Simulation summary

Task: estimate the optB86b-vdW result for a neutral Cu vacancy defect (Vac_Cu) (site 4 of 6) in gamma1-Cu9Al4 (52-atom host supercell, Al-rich regime) (remark: doubtful: it includes the strain energy of another functional's geometry).
Answer: defect formation energy 0.42 eV

Task: estimate the r2SCAN+U result for Rb2NaMn3F12 [P-1].
Answer: elastic constant (C45) -0.3 GPa, elastic constant (C46) -6.1 GPa and elastic constant (C56) -0.2 GPa

Task: estimate the r2SCAN+U+rVV10 shifted to the HSE06 gap result for CdNiCl4 [C2/m].
Answer: refractive index at 589 nm (nearly perpendicular to the bc plane) 1.87, refractive index at 589 nm (along b) 1.93 and refractive index at 589 nm (at 3° from c) 1.93

Task: estimate the PBEsol result for YPt3 [Pm-3m] (at the lattice parameters of YSn3) (remark: doubtful).
Answer: mean Fermi velocity 2.911 10⁵ m/s

Q: What does optB86b-vdW give for ZrGeTe4 [Cmc21]?
A: The energy of formation is -0.52 eV per atom.

Task: estimate the r2SCAN+rVV10 result for TlYSe2 [R-3m].
Answer: computed least direct gap 2.36 eV and computed band gap with spin-orbit coupling 1.37 eV

Q: What does HSE06 give for As substituting for Si (As_Si) in H-type lanthanum disilicate [P-1] (atomic position 2i: 0.16, 0.81, 0.09)?
A: The transition level above valence band (+1/-1) is 3.83 eV, the transition level below conduction band (+1/-1) is 3.05 eV, the transition level above valence band (-1/-3) is 5.24 eV and the transition level below conduction band (-1/-3) is 1.64 eV.

Task: estimate the r2SCAN result for MgCu6Al6 [Immm].
Answer: shear modulus 60 GPa and Young's modulus 155 GPa

Q: What does HSE06 give for Sc2BiP [R-3m]?
A: The computed band gap is 0.00 eV.

Q: What does HSE06 give for MnCo3Ni6 [P21/m]?
A: The largest spin moment on one atom is 3.914 μB.

Q: What does a dielectric-dependent hybrid + spin-orbit coupling give for the β-Al0.25In0.25Ga1.5O3/β-Al1.5Ga0.5O3 heterojunction, (010) orientation, at the in-plane lattice constant of β-Al1.5In0.25Ga0.25O3 (remark: this method failed a lab check: barrier for holes)?
A: The hole barrier from the first layer into the second is 0.188 eV.

Q: What does r2SCAN give for the YCoSi2 (111) surface [P21/m]?
A: The surface energy is 1.44 J/m².

Experiment gives unstrained HfSiO4 (I41/amd) a thermal conductivity of 11 W/(m K) (polycrystal, 295 K).
Q: What does PBEsol give for hafnon (hafnium silicate) (-1% (100) biaxial strain)?
A: The lowest optical phonon at the zone centre (negative if imaginary) is 122.3 cm⁻¹, the mean lattice thermal conductivity at 300 K is 20.83 W/(m K), the lattice thermal conductivity across the c axis at 300 K is 20.54 W/(m K), the lattice thermal conductivity along the c axis at 300 K is 21.41 W/(m K) and the mean lattice thermal conductivity at 300 K with a single isotope of each element is 20.96 W/(m K).

Q: What does r2SCAN give for La6AuIn [I4/mmm]?
A: The field gradient Vzz (In) is -6.32 ×10²¹ V/m², the field gradient's asymmetry (In) is 0.00, the quadrupole coupling size (In) is 118 MHz and the highest NQR line (In) is 19.7 MHz.

Task: estimate the r2SCAN result for NaIn2GaI4 [P2/m] (under uniaxial strain of +1.5% in the [001] direction).
Answer: computed smallest direct gap 1.619 eV

Task: estimate the r2SCAN+rVV10 with HSE06 band edges result for P substituting for S (P_S) in KNdS2 [R-3m] (Δμ at the growth limit of lowest defect ΔHf) (remark: further charges may be stable).
Answer: formation energy with Fermi level at valence band top (charge +3) -0.69 eV, formation energy with Fermi level at valence band top (charge +2) 0.05 eV, formation energy with Fermi level at valence band top (charge +1) 0.87 eV, formation energy with Fermi level at valence band top (charge 0) 1.46 eV and formation energy with Fermi level at valence band top (charge -1) 2.95 eV